DFT results

Crystal; Symmetry; System; lab value; Theory; Result
CrHfF6; I4/mmm; -; -; r2SCAN+U+rVV10; net moment 0.00 μB/atom
B2 MgAu; Pm-3m; -; volume 17.48 Å³/atom (diffraction); DFT-PBEsol; volume 17.3 Å³/atom
ScPd3Zn2; Cmmm; -; -; DFT-r2SCAN; "density 9.11 g/cm³; cohesive energy 3.94 eV/atom; states at Fermi level 0.26 per eV per atom"
YHfSb; P4/nmm; -; -; r2SCAN+rVV10; volume 24.8 Å³/atom
silver subfluoride (Ag2F); P-3m1; +2% uniaxial strain along [1-100], other dimensions held; -; PBE+D3(BJ); density of states within about 0.2 eV of the Fermi level 0.123 states/eV per atom
LaIrC; P42/mmc; -; -; DFT-PBEsol; resistivity at 300 K of a square wire 8 nm wide 14.9 μΩ cm
AlBN2; P3m1; -; -; RPBE; volume 8.5 Å³/atom
AlB2-type ZrB2; -; -; -; RPBE; resistivity times mean free path, ρλ (along c) 23.98 10⁻¹⁶ Ω m²
γ-VH2; -; -; -; PET-OMat-S (machine-learned potential); energy of formation -0.23 eV/atom
CaThAs2; R-3m; -; -; r2SCAN+rVV10; volume 27.2 Å³/atom
KMg4AsP2; R-3m; -; -; DFT-HSE06; calculated least direct gap 2.15 eV
zincblende BeTe; -; -; -; PW91; mean electron mass 0.37 m_e